rhombohedral Ag3 Co4 Ni1 in R-3m, #166, using the Co4NiCu3 cell parameters | PBEsol+DMFT | electronic heat capacity coefficient γ: 125.04 mJ/(mol K²)
monoclinic Ag1 Au1 Pd2 in P2/m, #10 | PBEsol+DMFT | electronic heat capacity coefficient γ: 3.336 mJ/(mol K²)
hexagonal C5 Mo2 W3 in P-6m2, #187 | PBEsol+DMFT | electronic heat capacity coefficient γ: 4.19 mJ/(mol K²)
rhombohedral Mn2 Mo1 N1 in R3m, #160, +1% isotropic strain within the (11-20) plane | PBEsol+DMFT | electronic heat capacity coefficient γ: 25.980 mJ/(mol K²)
tetragonal Ni4 Rh1 in I4/mmm, #139 | PBEsol+DMFT | electronic heat capacity coefficient γ: 59.45 mJ/(mol K²)
trigonal Mo1 O6 Rb1 Te1 in P312, #149, [0001] axis strained uniaxially by -0.5% | PBEsol+DMFT | electronic heat capacity coefficient γ: 7.533 mJ/(mol K²)
Ba2RuZnO6 in Fm-3m, -2% uniaxial strain along [111] | PBEsol+DMFT (remark: not the ground state) | electronic heat capacity coefficient γ: 47.68 mJ/(mol K²)
NbAgNi4 in F-43m | PBEsol+DMFT | electronic heat capacity coefficient γ: 11.400 mJ/(mol K²)
orthorhombic Co2 Cr1 in Cmcm, #63 | PBEsol+DMFT | electronic heat capacity coefficient γ: 10.650 mJ/(mol K²)
orthorhombic Mn1 Nb1 Ta1 in Ima2, #46 | PBEsol+DMFT | electronic heat capacity coefficient γ: 8.982 mJ/(mol K²)
cubic In2 Rh1 in Fm-3m, #225 | PBEsol+DMFT | electronic heat capacity coefficient γ: 3.732 mJ/(mol K²)
cubic titanium disulfide (TiS2) in Pa-3, #205 | PBEsol+DMFT | electronic heat capacity coefficient γ: 1.923 mJ/(mol K²); vs measured: TiS2 (P-3m1): Sommerfeld coefficient = 0.81 mJ/(mol K²) (metallic, degenerate sample, low-temperature heat capacity)
TiAl6 in C2/m | PBEsol+DMFT | electronic heat capacity coefficient γ: 14.007 mJ/(mol K²)
PdCoO2 delafossite, -1.2% isotropic strain within the (0001) plane | PBEsol+DMFT | electronic heat capacity coefficient γ: 1.348 mJ/(mol K²); vs measured: unstrained PdCoO2 (R-3m): Sommerfeld coefficient = 1.28 mJ/(mol K²)
monoclinic niobium(III) oxide (Nb2O3) in C2/c, #15 | PBEsol+DMFT | electronic heat capacity coefficient γ: 2.900 mJ/(mol K²)
MgTiAu2 in P63/mmc | PBEsol+DMFT | electronic heat capacity coefficient γ: 9.484 mJ/(mol K²)
tetragonal Fe1 Ni2 V1 in P4/mmm, #123, -0.5% isotropic strain within the (001) plane | PBEsol+DMFT | electronic heat capacity coefficient γ: 20.144 mJ/(mol K²)
tetragonal Ge2 Ti2 V1 in P4/mbm, #127 | PBEsol+DMFT | electronic heat capacity coefficient γ: 8.300 mJ/(mol K²)
hexagonal C2 Nb1 Sc1 in P6_3/mmc, #194 | PBEsol+DMFT | electronic heat capacity coefficient γ: 1.468 mJ/(mol K²)
tetragonal Ta1 Ti1 W3 in I4mm, #107 | PBEsol+DMFT | electronic heat capacity coefficient γ: 11.150 mJ/(mol K²)
monoclinic S5 Te3 V2 W2 in Pm, #6, -1.5% isotropic strain within the (100) plane | PBEsol+DMFT | electronic heat capacity coefficient γ: 20.51 mJ/(mol K²)
MgVIrZn in F-43m | PBEsol+DMFT | electronic heat capacity coefficient γ: 1.036 mJ/(mol K²)
tetragonal Co4 Mn3 Mo1 in I4/mmm, #139 | PBEsol+DMFT | electronic heat capacity coefficient γ: 78.944 mJ/(mol K²)
tetragonal Nb1 Sc2 Zn1 in P4/mmm, #123, -2.4% isotropic strain within the (100) plane | PBEsol+DMFT | electronic heat capacity coefficient γ: 9.632 mJ/(mol K²)
cubic Ni3 Ru1 in Pm-3m, #221 | PBEsol+DMFT | electronic heat capacity coefficient γ: 26.000 mJ/(mol K²)
marcasite-type ruthenium dinitride (RuN2) | PBEsol+DMFT | electronic heat capacity coefficient γ: 3.324 mJ/(mol K²)
Sc2Co3Si in P63/mmc, (10-10) surface, 8.6 Å film | PBEsol+DMFT | electronic heat capacity coefficient γ: 22.074 mJ/(mol K²)
monoclinic Li2 Ni1 O3 in C2/m, #12, (010) facet, d_slab = 4.2 Å | PBEsol+DMFT | electronic heat capacity coefficient γ: 12.474 mJ/(mol K²)
tetragonal Co2 P2 Rb1 in I4/mmm, #139 | PBEsol+DMFT | electronic heat capacity coefficient γ: 5.820 mJ/(mol K²)
NbCo4Ti5 in P4/mmm, at 9 GPa | PBEsol+DMFT | electronic heat capacity coefficient γ: 40.00 mJ/(mol K²)
monoclinic Hf3 N1 V1 in C2/m, #12 | PBEsol+DMFT | electronic heat capacity coefficient γ: 11.180 mJ/(mol K²)
orthorhombic Ga1 Pt1 V1 in Cmcm, #63, [010] axis strained uniaxially by -4.5% | PBEsol+DMFT | electronic heat capacity coefficient γ: 15.525 mJ/(mol K²)